DFT results

| Crystal | Space group | System | Method | Result | experimental value |
|---|---|---|---|---|---|
| Ca5Mg4(AsO4)6 | I4_122 | - | r2SCAN+U, scaled to measurement | Mn²⁺ emission energy (r2SCAN+U) 1.94 eV | - |
| Zr6Pd16Al7 | Fm-3m | interstitial H atom (H_i) | r2SCAN meta-GGA | binding energy for single-H insertion 0.75 eV; volume occupied by a single inserted H atom -0.4 Å³; Δμ_tot of the cell upon incorporation of a single H atom 0.00 Bohr magnetons | - |
| AlB2-type CaGa2 | - | - | r2SCAN meta-GGA | ΔE_f -0.58 eV/atom | CaGa2 (P63/mmc): formation enthalpy -116 kJ/mol, or -0.402 eV per atom (at 298 K, by liquid-gallium solution calorimetry) |
| SrAg5 | P6/mmm | +1.5% biaxial strain in the (11-20) plane | r2SCAN meta-GGA | volume per atom 21.9 Å³/atom | unstrained SrAg5 (P6/mmm): volume 21.47 Å³/atom (diffraction) |